crystal	symmetry	case	method	remark	result	expt.
Zn5Am	P6/mmm, hexagonal	-	DFT-r2SCAN	-	imaginary part of the dielectric constant due to interband transitions at 3 eV 18; imaginary part of the dielectric constant due to interband transitions at 5 eV 5.5	-
La4SbAsSe2	P2/m, monoclinic	121Sb Mössbauer spectrum	r2SCAN+rVV10	-	Sb IS vs. InSb 1.17 mm/s; antimony nuclear quadrupole coupling e²Qq -0.70 mm/s; Sb-site V_zz 1.59 ×10²¹ V/m²; asymmetry parameter η of the Sb EFG tensor 0.30	-
Y6CP2Se3	C2/m	-	DFT-r2SCAN	-	worst-axis resistivity scaling figure of merit ρ_0 × λ 29.9 ×10⁻¹⁶ Ω m²	-
CO2	Pa-3	(111) surface	DFT-r2SCAN	-	surface energy per unit area 0.1 J/m²	-
ZnC2O4	P21/c, monoclinic	electrons as charge carriers	HSE06 with spin–orbit coupling	-	S at carrier concentration 1e+18 cm⁻³ and T = 300 K -743 μV/K; S at carrier concentration 1e+19 cm⁻³ and T = 300 K -544 μV/K; S at carrier concentration 1e+20 cm⁻³ and T = 300 K -348 μV/K; S at carrier concentration 1e+21 cm⁻³ and T = 300 K -161 μV/K	-
Magnéli phase V5O9	-	-	r2SCAN+D4	-	ΔE_f -2.7 eV per atom	formation enthalpy -3393 kJ/mol, or -2.512 eV/atom (powder, 298.15 K, combustion calorimetry)
NbNiIn	F-43m	-	DFT-r2SCAN	-	single-axis rms displacement u_rms (Nb, 0 K) 0.034 Å; single-axis rms displacement u_rms (Ni, 0 K) 0.039 Å; single-axis rms displacement u_rms (In, 0 K) 0.034 Å	-
PaSrLi2Br8	P-1, triclinic	-	r2SCAN+rVV10	-	saturation magnetisation μ_0M_s 0.030 T	-
CsCl-type AgSc	-	-	BEEF-vdW	-	lattice parameter a 3.459 Å	a = 3.412 Å (experimental lattice constant quoted from earlier work)
corundum (Al2O3)	-	(Ge_Al–H_i) defect complex	DFT-HSE06	-	(2+/0) thermodynamic transition level above the valence band edge 4.57 eV; (2+/0) thermodynamic transition level below the conduction band edge 3.53 eV; acceptor ionization energy (0/-) 5.80 eV; (0/-) thermodynamic transition level below the conduction band edge 2.31 eV; (-/2-) thermodynamic transition level above the valence band edge 6.02 eV; (-/2-) thermodynamic transition level below the conduction band edge 2.08 eV	-
In3CsF10	Pmma, orthorhombic	-	DFT-r2SCAN	-	average electron effective mass 0.48 m₀	-
Co6MnSc5	Immm, orthorhombic	-	DFT-r2SCAN	-	mean Bader atomic volume of scandium 10.5 Å^3; mean Bader atomic volume of manganese 13.2 Å^3; mean Bader atomic volume of cobalt 18.5 Å^3	-
HgBaI4	I41/amd, tetragonal	-	r2SCAN+rVV10	-	I NQCC (absolute value) 717 MHz; highest I NQR frequency 209 MHz	-
Na3CaB5O10	P-1	-	r2SCAN shifted to the HSE06 gap	-	photon energy hν at the 1 per micron onset of direct absorption 6.83 eV; calculated onset energy in excess of the band gap E_g 0.59 eV; photon energy hν at the 10 per micron onset of direct absorption 8.22 eV; α_dir(589 nm) 0.00 per μm; ideal PCE at 0.5 μm absorber thickness (direct transitions only) 0.0 %	-
Li6NBr3	Ibca, orthorhombic	Vac_N defect, 8b (0.25, 0.25, 0.25)	r2SCAN with HSE06 band edges	further charges may be stable	zero-phonon line energy E_ZPL for capture of an electron by the defect with charge +3 2.42 eV; Franck-Condon shift d_FC for capture of an electron by a center of charge +3 1.57 eV; vertical emission energy for radiative electron capture by the +3 state 0.85 eV; full width at half maximum of the emission band at 300 K for electron capture at charge +3 0.68 eV	-
NiTi2S4	Fd-3m	-	DFT-r2SCAN	-	asymmetry parameter η of the S EFG tensor 0.00; S NQCC (absolute value) 2.83 MHz; highest S NQR frequency 1.41 MHz	-
SrMgPdSn2	P4/nmm	-	DFT-r2SCAN	-	mean atomic volume 25 Å³/atom	-
orthorhombic ZnCu2SiS4	-	P_Si defect	r2SCAN with HSE06 band edges	-	(+/0) thermodynamic transition level above the valence band edge 1.49 eV; donor ionization energy (+/0) 1.18 eV; acceptor ionization energy (0/-) 1.71 eV; (0/-) thermodynamic transition level below the conduction band edge 0.96 eV	-
Y2Mn2O7	Fd-3m	-	PBEsol+U	without LO-TO splitting	highest Γ-point phonon frequency 667 cm^-1	highest zone-centre phonon 591 cm⁻¹ (powder, Raman)
In2ZnSe4	I-4, tetragonal	-	r2SCAN+rVV10	-	C16 0.4 GPa	-
RhV	P4/mmm, tetragonal	-	DFT (LDA)	-	mean atomic volume 13 Å³/atom	volume 13.58 Å³/atom (diffraction)
FeNiSe4	P2/m, monoclinic	double counting: fixed, bands: r2scan, kelvin: 600	r2SCAN+DMFT at 600 K with a fixed double counting	-	magnetic-ion PDOS normalized to the total DOS at the poorer DMFT gap edge (0 when the gap is absent or determined by a wide band) 0.00 %	-
MnMg5S6	C2/m, monoclinic	Bi_Mn defect, site fraction 1/4	DFT-HSE06	-	calculated widest gap in the density of states around E_F 2.543 eV; calculated energy separation between the highest filled and lowest empty states 0.328 eV; highest spin moment of any atom 4.512 μB	-
Be3Ba3AsP2H3	R3, rhombohedral	-	SCAN+rVV10	-	mean atomic volume 18 Å³/atom	-
BiCu2La5	I4/mcm, tetragonal	-	DFT-r2SCAN	-	density of states at the Fermi level 0.90 per eV per atom	-
SnGa2In2	C2/m, monoclinic	-	DFT-r2SCAN	-	CIELAB lightness L* 95; CIELAB a* -1; CIE b* 1; C* (CIELAB color) 1	-
BiMgBaF	P4/nmm, tetragonal	O_F defect	DFT-HSE06	-	acceptor ionization energy (0/-) 0.05 eV; (0/-) thermodynamic transition level below the conduction band edge 1.45 eV	-
VAg5S4F2	Amm2, orthorhombic	electrons as charge carriers	r2SCAN with spin–orbit coupling	The undoped crystal's own electrons and holes change the coefficient by 10 μV/K or more up to 10¹⁹ per cm³ at 600 K and up to 10²⁰ at 900 K, and the second set's often at heavier doping and lower temperature too. Those values, of which some even have their sign reversed, hang on the gap, and on giving electrons and holes the same relaxation time. r2SCAN usually makes a gap too narrow. HSE06 gives these bands a gap of 1.10 eV	S at carrier concentration 1e+18 cm⁻³ and T = 300 K -481 μV/K; S at carrier concentration 1e+19 cm⁻³ and T = 300 K -286 μV/K; S at carrier concentration 1e+20 cm⁻³ and T = 300 K -119 μV/K; S at carrier concentration 1e+21 cm⁻³ and T = 300 K -46 μV/K	-
hexagonal Pd2Ge	-	-	r2SCAN-L	-	ΔE_f -0.5 eV per atom	-
NdZn3	Pnma	-	DFT-r2SCAN	-	mean atomic volume 19 Å³/atom	-
ScB3N4	P-43m	P-42m order	DFT-HSE06	doubtful: a label or description may not fit the structure that was computed	calculated E_g 4.2 eV	-
PdFr2H4	P42/mnm, tetragonal	-	r2SCAN+rVV10	-	hole eff. mass (ab plane) 12 m₀; hole effective mass along the c axis 5.2 m₀	-